Calculated properties

When Bi5 Ti1 Y3 [P6_3/mcm] is calculated with a learned potential, quasi-harmonic to first order, at constant pressure, on a structure that the potential relaxed and DFT didn't, the constant-pressure heat capacity at room temperature from a machine-learning potential is 225.0 J/(mol K).
When Al1 Li2 Rh1 [F-43m] is calculated with DFT (PBEsol), the lowest q = 0 optical phonon frequency ν_opt (minus sign if imaginary) is 235.2 cm⁻¹, the direction-averaged CLTE at room temperature is 13.33 ×10⁻⁶ K⁻¹, the Gruneisen gamma at room temperature is 1.314, the heat capacity at room temperature under constant pressure is 85.84 J/(mol K) and the entropy at 298.15 K is 91.68 J/(mol K).
When Au1 Ge1 Li2 [F-43m] is calculated with DFT (PBEsol), the lowest q = 0 optical phonon frequency ν_opt (minus sign if imaginary) is 128.3 cm⁻¹, the direction-averaged CLTE at room temperature is 21.62 ×10⁻⁶ K⁻¹, the Gruneisen gamma at room temperature is 1.818, the heat capacity at room temperature under constant pressure is 92.92 J/(mol K) and the entropy at 298.15 K is 125.00 J/(mol K).
When Al2 As1 Sb1 [P-4m2] is calculated with PET-OMAD-S (machine-learned potential), the direction-averaged CLTE at room temperature is 3.494 ×10⁻⁶ K⁻¹, the Gruneisen gamma at room temperature is 0.418, the heat capacity at room temperature under constant pressure is 90.12 J/(mol K) and the entropy at 298.15 K is 122.32 J/(mol K).
We ran DFT (PBEsol) on Cd3 Mg1 Te4 [P-43m] and found that its direction-averaged CLTE at room temperature is 4.669 ×10⁻⁶ K⁻¹, its Gruneisen gamma at room temperature is 0.478, its heat capacity at room temperature under constant pressure is 193.44 J/(mol K) and its entropy at 298.15 K is 362.64 J/(mol K).
We ran PET-MAD, harmonic, at constant volume, on a structure that the potential relaxed and DFT didn't on Li3(N3)Br2 [C2/m] (element: Li) and found that its MLIP harmonic CV(298 K) is 162.4 J/(mol K).
In experiments on Bi (R-3m), the linear thermal expansion coefficient is 13.5 10⁻⁶/K (A7, 273 to 373 K), the Grüneisen parameter is 1.14 (298 K, from measured expansion, compressibility, heat capacity), the heat capacity is 25.4 J/(mol K) (291 K) and the standard entropy is 56.74 J/(mol K) (rhomb, 298 K). We ran DFT (PBEsol) on rhombohedral bismuth (Bi) [R-3m] and found that its direction-averaged CLTE at room temperature is 9.643 ×10⁻⁶ K⁻¹, its Gruneisen gamma at room temperature is 0.901, its heat capacity at room temperature under constant pressure is 25.03 J/(mol K) and its entropy at 298.15 K is 55.72 J/(mol K).
Measurements on CdO (Fm-3m) find a linear thermal expansion coefficient of 14 10⁻⁶/K (300 K, handbook value), a heat capacity of 43.4 J/(mol K) (298.15 K, evaluated compilation) and a standard entropy of 54.8 J/(mol K) (fcc, 298 K). We ran DFT (PBE) on rocksalt cadmium oxide (CdO) and found that its direction-averaged CLTE at room temperature is 14.82 ×10⁻⁶ K⁻¹, its Gruneisen gamma at room temperature is 2.053, its heat capacity at room temperature under constant pressure is 46.52 J/(mol K) and its entropy at 298.15 K is 59.86 J/(mol K).
We ran DFT (PBEsol) on zincblende beryllium selenide (BeSe) [F-43m] and found that its direction-averaged CLTE at room temperature is 6.674 ×10⁻⁶ K⁻¹, its Gruneisen gamma at room temperature is 0.830, its heat capacity at room temperature under constant pressure is 39.48 J/(mol K) and its entropy at 298.15 K is 43.26 J/(mol K).
When Br1 Cl1 Cs6 Te2 [P4mm] is calculated with a learned potential, harmonic, on a structure that the potential relaxed and DFT didn't, the MLIP ratio of the top to the bottom of the first phonon gap (1 if gapless) is 1, the ZPE (MLIP) is 11.7 meV per atom and the harmonic lattice entropy at 298 K from ML force field phonons is 573 J/(mol K).
When rocksalt strontium telluride (SrTe) is calculated with PET-OMAD-S (machine-learned potential), the direction-averaged CLTE at room temperature is 14.07 ×10⁻⁶ K⁻¹, the Gruneisen gamma at room temperature is 1.234, the heat capacity at room temperature under constant pressure is 49.70 J/(mol K) and the entropy at 298.15 K is 92.08 J/(mol K).
We ran a learned potential, harmonic, on a structure that the potential relaxed and DFT didn't on CsNa5S3 [P-3m1] and found that its MLIP ratio of the top to the bottom of the first phonon gap (1 if gapless) is 1, its ZPE (MLIP) is 29.8 meV per atom and its harmonic lattice entropy at 298 K from ML force field phonons is 309.6 J/(mol K).